r2SCAN+rVV10 run on C4H9ClO2S in P21/c finished: electron occupation of the 2p subshell per carbon atom = 2.9, C 2p-band center vs. VBM (occupied states) = -5.13 eV, electron occupation of the 1s subshell per hydrogen atom = 0.6, H 1s-band center vs. VBM (occupied states) = -5.27 eV, electron occupation of the 2p subshell per oxygen atom = 4.6, O 2p-band center vs. VBM (occupied states) = -3.79 eV
r2SCAN+U run on Fe11V8O30 in P-1 finished: ΔEf = -2.02 eV per atom
r2SCAN+rVV10 run on Al4SbAs3 in P-43m finished: shear modulus = 41 GPa, Young's modulus E = 102 GPa
r2SCAN+rVV10 with HSE06 band edges run on h-BN, sulfur substituting for nitrogen, in the growth that favours it most finished: E_form (EF at midgap) = 2.99 eV
DFT-r2SCAN run on La2PdO2 in I4/mmm finished: static dielectric constant = 38.5
HSE06 with spin–orbit coupling run on GeB4O7 in Pmn21, free carriers (electrons) finished: Seebeck coefficient (1e+18 cm⁻³ doping, 600 K) = -564 μV K⁻¹, Seebeck coefficient (1e+19 cm⁻³ doping, 600 K) = -367 μV K⁻¹, Seebeck coefficient (1e+20 cm⁻³ doping, 600 K) = -181 μV K⁻¹, Seebeck coefficient (1e+21 cm⁻³ doping, 600 K) = -48 μV K⁻¹
DFT-r2SCAN run on IrSi3P2 in P1 finished: Pugh ratio (K/G) = 1.48, vl = 6.93 km s⁻¹, shear wave velocity = 4.13 km s⁻¹, average sound velocity = 4.57 km s⁻¹, TD = 533 K, κ_min = 1.3 W m-1 K-1
r2SCAN+rVV10 run on WFe3Ge4 in R3 finished: mass per unit volume = 9.65 g cm⁻³, decomposition energy ΔEd (compound minus competing phases) = 151 meV/atom, cohesion energy = 4.82 eV per atom, density of states at the Fermi energy = 0.53 per eV per atom
DFT-r2SCAN run on Nb5VW2 in I4/mmm finished: slope of ln(magnetic moment) vs. ln(volume) = 4.97, B = 188 GPa
MS-PBEl run on Zr2SiGe in Pmc21, 1 + 1 superlattice (remark: doubtful: it includes the strain energy of another functional's geometry) finished: ΔEf = -0.90 eV per atom
r2SCAN+rVV10 shifted to the HSE06 gap run on C16H10Cu3N7S3 in P1 finished: long-wavelength index of refraction = 2.01, clamped-ion dielectric permittivity ε(∞) = 4.03, optical constant n at 589 nm = 2.13, Δn (long-wavelength limit) = 0.560, double refraction for 589 nm light = 0.637, E_onset (direct absorption, α = 1/μm) = 2.49 eV
DFT-r2SCAN run on Rb4MgCdPb2 in C2/m finished: volume per atom = 43.5 Å³ per atom
r2SCAN+rVV10 run on Li3Y2NpTe6 in C2/m finished: electron DOS effective mass = 0.68 m_0, effective density of states in the conduction band at 300 K = 1.4e+19 per cm³, energy distance to the next-lowest conduction band with the same spin orientation = 0.31 eV, exchange splitting between the conduction band minima of the two spin channels = 0.17 eV, hole eff. mass = 0.73 m_0, valence band DOS mass = 0.52 m_0
DFT-r2SCAN run on Zr5Ru4Cu in P4/mmm finished: volume per atom = 17.3 Å³ per atom
DFT-HSE06 run on Ti3CrN4 in Pm-3m finished: N(E) within ~0.4 eV of EF = 0.279 states/eV per atom, spin polarization P close to the Fermi level = -4.43 %, highest phonon frequency at q = 0 for the cell used in the calculation = 590.8 cm-1, max. atomic spin moment ms = 2.291 μ_B
DFT-r2SCAN run on ZrTi2Ga5 in I4/mmm finished: L* (CIELAB colour) = 78, CIE a* = 2, yellowness (b*) = 0.00, CIELAB chroma = 2
DFT-r2SCAN run on Sr3Cu2Si4 in C2/m finished: reflectance dip wavelength = 440 nm, reflectance at the dip = 33 %
DFT-r2SCAN run on dolomite-type BaTi(BO3)2 in R-3, at 300 K finished: v_median of heat carriers along the axis of smallest κ = 1.4 km s⁻¹, median relaxation time of heat-carrying phonons along the lowest-κ direction = 1.6 ps
DFT-r2SCAN run on Ba2SnSbO6 in Fm-3m finished: mean imaginary dielectric constant ε₂ due to interband transitions at wavelengths of 800 to 2500 nm = 1.3
r2SCAN+rVV10 run on GaSeCl in Pnnm finished: hull distance = 0.0 meV/atom, cohesion energy = 3.39 eV per atom, mass per unit volume = 4.07 g cm⁻³ [measured: GaSeCl (phase not stated): density 3.54 g/cm³]
DFT-r2SCAN run on CrFeNi2 in P4/mmm finished: reflectivity (450 nm) = 66 %, reflectivity (550 nm) = 69 %, reflectivity (633 nm) = 68 %, reflectivity (650 nm) = 68 %
DFT-PBEsol run on Zn3Al3Sb2AsSe3 in Cm finished: compression modulus = 59 GPa
PET-OMat-S (machine-learned potential) run on GaBr2I in P63/mmc, -1% biaxial strain in the (11-20) plane finished: volume per atom = 42.7 Å³ per atom
HSE06 with spin–orbit coupling run on In0.1875Ga0.8125As0.3125Sb0.6875/In0.5Al0.0625Ga0.4375As heterojunction on AlAs0.4375Sb0.5625(001) finished: conduction-band edge of In0.5Al0.0625Ga0.4375As above that of In0.1875Ga0.8125As0.3125Sb0.6875 = -0.415 eV, valence-band edge of In0.1875Ga0.8125As0.3125Sb0.6875 above that of In0.5Al0.0625Ga0.4375As = 0.584 eV, calculated Eg(In0.1875Ga0.8125As0.3125Sb0.6875) = 0.454 eV, calculated Eg(In0.5Al0.0625Ga0.4375As) = 0.623 eV
DFT-r2SCAN run on KLi2BO3 in Pnma finished: shear modulus = 23 GPa, Young's modulus E = 59 GPa
DFT-r2SCAN run on Pb2Lu2O7 in Fd-3m, (210)-oriented surface (remark: may be polar) finished: surface energy = 1.21 J/m²
DFT-r2SCAN run on ScZrAl2 in P4/mmm finished: C_abs/V of a small sphere in water (400–700 nm) = 15 μm²/μm³, C_abs/V of a small sphere in water (700–1350 nm) = 6.4 μm²/μm³
r2SCAN+rVV10 run on C6H18Cl4P2Re in P21/c finished: ΔEf = -0.38 eV per atom
DFT-r2SCAN run on SrRuO3 in P63/mmc finished: shear modulus = 51.7 GPa, Young's modulus E = 137 GPa, Poisson ratio = 0.33, mass per unit volume = 6.22 g cm⁻³, B = 133 GPa, elastic anisotropy (universal index) = 0.33 [measured: SrRuO3 (Pnma): shear modulus 60.1 GPa (sound velocities), Young's modulus 161 GPa (sound velocities), Poisson's ratio 0.343 (polycrystal, 97% dense, ultrasonic pulse-echo); SrRuO3 (orthorhombic perovskite, Pnma): bulk modulus 192 GPa (powder, 300 K, high-pressure XRD equation of state); SrRuO3 (orthorhombic, Pnma): density 6.484 g/cm³]
DFT-r2SCAN run on CeZn3 in Pnma finished: ⟨V_Bader⟩(Ce) = 21.8 Å^3, ⟨V_Bader⟩(Zn) = 18.4 Å^3
DFT-HSE06 run on GaN, boron substituting for gallium neighboring a fluorine interstitial (remark: B_Ga–F_i(+1) can rearrange into a lower defect; B_Ga–F_i can rearrange into a lower defect; the host may rearrange around B_Ga–F_i(+1); F_i can rearrange into a lower defect) finished: binding energy Eb for EF at the VBM (positive = bound) = 1.28 eV
DFT-HSE06 run on VPd in Pnma (remark: doubtful: it includes the strain energy of another functional's geometry) finished: ΔEf = -0.16 eV per atom